First-principles data

compound & symmetry & expt. & method & result \\
\hline
Hg3SeS & #11 & - & r2SCAN+rVV10 & principal EFG component V_zz at the Se site 8.64 ×10²¹ V/m²; asymmetry parameter of the electric field gradient at Se 0.70; principal EFG component V_zz at the S site -5.38 ×10²¹ V/m²; asymmetry parameter of the electric field gradient at S 0.52; size of the S NMR quadrupolar coupling C_Q 9.02 MHz; max. NQR freq. (S) 4.71 MHz \\
K3Na2TlCl6 & #12 & - & r2SCAN+rVV10 & principal EFG component V_zz at the Na site 0.22 ×10²¹ V/m²; asymmetry parameter of the electric field gradient at Na 0.71; size of the Na NMR quadrupolar coupling C_Q 0.544 MHz; max. NQR freq. (Na) 0.294 MHz; principal EFG component V_zz at the Tl site -4.77 ×10²¹ V/m²; asymmetry parameter of the electric field gradient at Tl 0.56 \\
Ba2MgPd4In3 & #115 & - & r2SCAN & principal EFG component V_zz at the Ba site 2.07 ×10²¹ V/m²; asymmetry parameter of the electric field gradient at Ba 0.40; size of the Ba NMR quadrupolar coupling C_Q 11.8 MHz; max. NQR freq. (Ba) 6.05 MHz; principal EFG component V_zz at the Mg site 1.26 ×10²¹ V/m²; asymmetry parameter of the electric field gradient at Mg 0.00 \\
Sc2Ir4GaAl & #123 & - & r2SCAN & principal EFG component V_zz at the Ga site 0.14 ×10²¹ V/m²; asymmetry parameter of the electric field gradient at Ga 0.00; size of the Ga NMR quadrupolar coupling C_Q 0.567 MHz; max. NQR freq. (Ga) 0.283 MHz; principal EFG component V_zz at the Al site -0.05 ×10²¹ V/m²; asymmetry parameter of the electric field gradient at Al 0.00 \\
paraelectric LiNbO3 & #167 & LiNbO3 (R3c): quadrupole coupling = 0.0552 MHz (for Li, for ⁷Li) & r2SCAN & principal EFG component V_zz at the Li site 0.25 ×10²¹ V/m²; asymmetry parameter of the electric field gradient at Li 0.00; size of the Li NMR quadrupolar coupling C_Q 0.239 MHz; max. NQR freq. (Li) 0.120 MHz; principal EFG component V_zz at the Nb site -0.54 ×10²¹ V/m²; asymmetry parameter of the electric field gradient at Nb 0.00 \\
Y2Pd3GaAl4 & #115 & - & r2SCAN & principal EFG component V_zz at the Y site 4.46 ×10²¹ V/m²; asymmetry parameter of the electric field gradient at Y 0.37; principal EFG component V_zz at the Ga site -4.52 ×10²¹ V/m²; asymmetry parameter of the electric field gradient at Ga 0.00; size of the Ga NMR quadrupolar coupling C_Q 18.7 MHz; max. NQR freq. (Ga) 9.34 MHz \\
ZrIn3 & I4/mmm & - & r2SCAN & principal EFG component V_zz at the Zr site -0.42 ×10²¹ V/m²; asymmetry parameter of the electric field gradient at Zr 0.00; size of the Zr NMR quadrupolar coupling C_Q 1.79 MHz; max. NQR freq. (Zr) 0.536 MHz \\
TlCuZrTe2Se & #63 & - & r2SCAN+rVV10 & principal EFG component V_zz at the Tl site -4.89 ×10²¹ V/m²; asymmetry parameter of the electric field gradient at Tl 0.16; principal EFG component V_zz at the Cu site 1.97 ×10²¹ V/m²; asymmetry parameter of the electric field gradient at Cu 0.63; size of the Cu NMR quadrupolar coupling C_Q 10.5 MHz; max. NQR freq. (Cu) 5.58 MHz \\
SrTi(PO4)2 & #15 & - & r2SCAN & principal EFG component V_zz at the Sr site -3.41 ×10²¹ V/m²; asymmetry parameter of the electric field gradient at Sr 0.59; size of the Sr NMR quadrupolar coupling C_Q 25.1 MHz; max. NQR freq. (Sr) 4.07 MHz; principal EFG component V_zz at the Ti site -5.12 ×10²¹ V/m²; asymmetry parameter of the electric field gradient at Ti 0.09 \\
NH4HCO2 & #7 & - & r2SCAN+rVV10 & principal EFG component V_zz at the C site 4.12 ×10²¹ V/m²; asymmetry parameter of the electric field gradient at C 0.38; principal EFG component V_zz at the N site 0.41 ×10²¹ V/m²; asymmetry parameter of the electric field gradient at N 0.67; size of the N NMR quadrupolar coupling C_Q 0.203 MHz; max. NQR freq. (N) 0.186 MHz \\
C18H20N4NiO6 & #2 & - & r2SCAN+rVV10 & principal EFG component V_zz at the Ni site -5.32 ×10²¹ V/m²; asymmetry parameter of the electric field gradient at Ni 0.52; size of the Ni NMR quadrupolar coupling C_Q 20.8 MHz; max. NQR freq. (Ni) 10.9 MHz \\
MgMn4O8 & #2 & - & r2SCAN+U & principal EFG component V_zz at the Mg site -1.06 ×10²¹ V/m²; asymmetry parameter of the electric field gradient at Mg 0.99; size of the Mg NMR quadrupolar coupling C_Q 5.09 MHz; max. NQR freq. (Mg) 1.35 MHz \\
HfTi5N6 & #12 & - & r2SCAN & principal EFG component V_zz at the Hf site -1.18 ×10²¹ V/m²; asymmetry parameter of the electric field gradient at Hf 0.03; size of the Hf NMR quadrupolar coupling C_Q 96.2 MHz; max. NQR freq. (Hf) 20.6 MHz \\
LaYCo2Sn2C & #8 & - & r2SCAN & principal EFG component V_zz at the La site 4.73 ×10²¹ V/m²; asymmetry parameter of the electric field gradient at La 0.84; size of the La NMR quadrupolar coupling C_Q 23.6 MHz; max. NQR freq. (La) 4.67 MHz; principal EFG component V_zz at the Y site 3.70 ×10²¹ V/m²; asymmetry parameter of the electric field gradient at Y 0.53 \\
Y4Ir3Ge & #25 & - & r2SCAN & principal EFG component V_zz at the Ge site -1.55 ×10²¹ V/m²; size of the Ge NMR quadrupolar coupling C_Q 7.33 MHz; max. NQR freq. (Ge) 1.22 MHz \\
HfCo2RuB & P4/mmm & - & r2SCAN & principal EFG component V_zz at the Hf site 9.83 ×10²¹ V/m²; asymmetry parameter of the electric field gradient at Hf 0.00; size of the Hf NMR quadrupolar coupling C_Q 801 MHz; max. NQR freq. (Hf) 172 MHz; principal EFG component V_zz at the Co site -4.07 ×10²¹ V/m²; asymmetry parameter of the electric field gradient at Co 0.17 \\
CuAs7PS7Br & #14 & - & r2SCAN+rVV10 & principal EFG component V_zz at the Br site 11.8 ×10²¹ V/m²; asymmetry parameter of the electric field gradient at Br 0.26; size of the Br NMR quadrupolar coupling C_Q 88.2 MHz; max. NQR freq. (Br) 44.6 MHz \\
C10H14ClNO3 & #4 & - & r2SCAN+rVV10 & principal EFG component V_zz at the N site 2.16 ×10²¹ V/m²; asymmetry parameter of the electric field gradient at N 0.23; size of the N NMR quadrupolar coupling C_Q 1.07 MHz; max. NQR freq. (N) 0.861 MHz; principal EFG component V_zz at the Cl site -3.59 ×10²¹ V/m²; asymmetry parameter of the electric field gradient at Cl 0.79 \\
K2GaCl4F & #123 & - & r2SCAN+rVV10 & principal EFG component V_zz at the K site 0.178 ×10²¹ V/m²; asymmetry parameter of the electric field gradient at K 0.37; size of the K NMR quadrupolar coupling C_Q 0.259 MHz; max. NQR freq. (K) 0.133 MHz; principal EFG component V_zz at the Ga site 4.31 ×10²¹ V/m²; asymmetry parameter of the electric field gradient at Ga 0.00 \\
CsCaBiCl6 & #149 & - & r2SCAN+rVV10 & principal EFG component V_zz at the Cs site -2.24 ×10²¹ V/m²; asymmetry parameter of the electric field gradient at Cs 0.00; size of the Cs NMR quadrupolar coupling C_Q 0.185 MHz; max. NQR freq. (Cs) 0.040 MHz; principal EFG component V_zz at the Ca site 0.132 ×10²¹ V/m²; asymmetry parameter of the electric field gradient at Ca 0.00 \\
La2Sn3Bi3 & #47 & - & r2SCAN+rVV10 & principal EFG component V_zz at the La site -2.55 ×10²¹ V/m²; asymmetry parameter of the electric field gradient at La 0.47; size of the La NMR quadrupolar coupling C_Q 12.7 MHz; max. NQR freq. (La) 2.66 MHz \\
Ag2AtF·H2O & #4 & - & r2SCAN+rVV10 & principal EFG component V_zz at the F site 1.47 ×10²¹ V/m²; asymmetry parameter of the electric field gradient at F 0.65 \\
K2Pb2Ti2O7 & #147 & - & r2SCAN & principal EFG component V_zz at the Ti site 3.65 ×10²¹ V/m²; asymmetry parameter of the electric field gradient at Ti 0.00; size of the Ti NMR quadrupolar coupling C_Q 21.8 MHz; max. NQR freq. (Ti) 4.67 MHz \\
Zr4Ti & #72 & - & r2SCAN & principal EFG component V_zz at the Ti site 4.15 ×10²¹ V/m²; asymmetry parameter of the electric field gradient at Ti 0.27; size of the Ti NMR quadrupolar coupling C_Q 24.8 MHz; max. NQR freq. (Ti) 5.27 MHz \\
Y5Sc4In4 & #87 & - & r2SCAN & principal EFG component V_zz at the Sc site 2.70 ×10²¹ V/m²; asymmetry parameter of the electric field gradient at Sc 0.10; size of the Sc NMR quadrupolar coupling C_Q 14.4 MHz; max. NQR freq. (Sc) 3.07 MHz; principal EFG component V_zz at the In site 4.72 ×10²¹ V/m²; asymmetry parameter of the electric field gradient at In 0.55 \\
AuIn3Sn2S8 & R3m & - & r2SCAN & principal EFG component V_zz at the In site -3.19 ×10²¹ V/m²; asymmetry parameter of the electric field gradient at In 0.89; size of the In NMR quadrupolar coupling C_Q 59.5 MHz; max. NQR freq. (In) 9.25 MHz \\
TlCuZrTeS2 & #63 & - & r2SCAN+rVV10 & principal EFG component V_zz at the S site 2.95 ×10²¹ V/m²; asymmetry parameter of the electric field gradient at S 0.30; size of the S NMR quadrupolar coupling C_Q 4.96 MHz; max. NQR freq. (S) 2.51 MHz \\
C6H10BaNiO11 & #9 & - & r2SCAN+U+rVV10 & principal EFG component V_zz at the Ba site -4.59 ×10²¹ V/m²; asymmetry parameter of the electric field gradient at Ba 0.77; size of the Ba NMR quadrupolar coupling C_Q 26.2 MHz; max. NQR freq. (Ba) 14.3 MHz; principal EFG component V_zz at the Ni site -1.44 ×10²¹ V/m²; asymmetry parameter of the electric field gradient at Ni 0.76 \\
RbTlIBr & #123 & - & r2SCAN+rVV10 & principal EFG component V_zz at the I site 11.5 ×10²¹ V/m²; asymmetry parameter of the electric field gradient at I 0.00; size of the I NMR quadrupolar coupling C_Q 191 MHz; max. NQR freq. (I) 57.2 MHz; principal EFG component V_zz at the Br site -6.34 ×10²¹ V/m²; asymmetry parameter of the electric field gradient at Br 0.00 \\
Bi3ScTi3O12 & #7 & - & r2SCAN & principal EFG component V_zz at the Sc site 3.61 ×10²¹ V/m²; asymmetry parameter of the electric field gradient at Sc 0.63; size of the Sc NMR quadrupolar coupling C_Q 19.2 MHz; max. NQR freq. (Sc) 3.94 MHz \\
Ca3Ag2Au9 & Immm & - & r2SCAN & principal EFG component V_zz at the Ag site -5.29 ×10²¹ V/m²; asymmetry parameter of the electric field gradient at Ag 0.76 \\
HfCoAl3 & #62 & - & r2SCAN & principal EFG component V_zz at the Hf site 13.3 ×10²¹ V/m²; asymmetry parameter of the electric field gradient at Hf 0.01; size of the Hf NMR quadrupolar coupling C_Q 1087 MHz; max. NQR freq. (Hf) 233 MHz; principal EFG component V_zz at the Co site 2.69 ×10²¹ V/m²; asymmetry parameter of the electric field gradient at Co 0.08 \\